Calculated properties

At the r²SCAN level, monoclinic Ag3O4 in P2_1/c shows a d(log moment)/d(log volume) of -2.12 and a K of 71.3 GPa.
According to r²SCAN, EuV2Al20 in Fd-3m has a d(log moment)/d(log volume) of 0.18 and a K of 97.2 GPa.
According to r²SCAN, cubic NbNi4Rh in F-43m has a d(log moment)/d(log volume) of 1.92 and a K of 241 GPa.
At the r²SCAN level, Mo3MnAl2C2 in P3m1 shows a d(log moment)/d(log volume) of 2.26 and a K of 181 GPa.
According to r²SCAN, tetragonal TiTaIrPt in I-4m2 has a d(log moment)/d(log volume) of 15.2 and a K of 249 GPa.
At the r²SCAN level, monoclinic CrTi2Te4 in C2/m shows a d(log moment)/d(log volume) of 0.26 and a K of 51.6 GPa.
At the r²SCAN+rVV10 level, Ti3SbTe3 in P63/m shows a d(log moment)/d(log volume) of 0.48 and a K of 46.1 GPa.
According to r²SCAN, orthorhombic Ce2Ir3Si5 in Ibam has a d(log moment)/d(log volume) of 3.62 and a K of 158 GPa.
According to r²SCAN, orthorhombic CrNiSi in Pnma has a d(log moment)/d(log volume) of 0.98.
At the r²SCAN level, orthorhombic NiSbSe in Pmn2_1 shows a d(log moment)/d(log volume) of 9.07 and a K of 93.1 GPa.
At the r²SCAN+U level, Sr2Co2O5 in Cm shows a d(log moment)/d(log volume) of 0.27 and a K of 75.3 GPa.
According to r²SCAN, tetragonal Ce2CdO2Se2 in P4_2/nmc has a d(log moment)/d(log volume) of 0.06 and a K of 67.4 GPa.
According to r²SCAN, rhombohedral ZrFe6Ge4 in R-3m has a d(log moment)/d(log volume) of 0.65 and a K of 147 GPa.
According to r²SCAN, FePt4 in I4/m has a d(log moment)/d(log volume) of 0.40 and a K of 246 GPa.
At the r²SCAN level, orthorhombic Ba2NbOS3 in Immm shows a d(log moment)/d(log volume) of 2.98 and a K of 72.2 GPa.
According to r²SCAN, tetragonal MnNi7As2 in I4/mmm has a d(log moment)/d(log volume) of 1.52 and a K of 169 GPa.
At the r²SCAN level, monoclinic CuFeSe4 in P2_1/c shows a d(log moment)/d(log volume) of 0.68 and a K of 64.7 GPa.
According to r²SCAN, tetragonal Mg5Ni4Cu in P4/mmm has a d(log moment)/d(log volume) of 6.44 and a K of 91.4 GPa.
At the r²SCAN level, tetragonal TiFeIn5 in P4/mmm shows a d(log moment)/d(log volume) of 6.90 and a K of 67.4 GPa.
At the r²SCAN level, Fe6AlSi in P4/mmm shows a d(log moment)/d(log volume) of 0.68 and a K of 169 GPa.
According to r²SCAN, orthorhombic HfWCr in Imma has a d(log moment)/d(log volume) of 11.8 and a K of 171 GPa.
As measured, Mn3Sn (P63/mmc) has a bulk modulus of 64.5 GPa (hexagonal kagome, antiferromagnetic, single crystal, 300 K, resonant ultrasound spectroscopy). At the r²SCAN level, hexagonal Mn3Sn shows a d(log moment)/d(log volume) of 0.57 and a K of 76.3 GPa.
When Er (P63/mmc) is measured, the bulk modulus is 44.4 GPa (hexagonal). At the r²SCAN level, hcp Er (remark: 4f moments left out) shows a d(log moment)/d(log volume) of 0.49 and a K of 44.3 GPa.
According to r²SCAN, tetragonal Sc4Mg5Zr4 in I4/m has a d(log moment)/d(log volume) of 1.25 and a K of 56.1 GPa.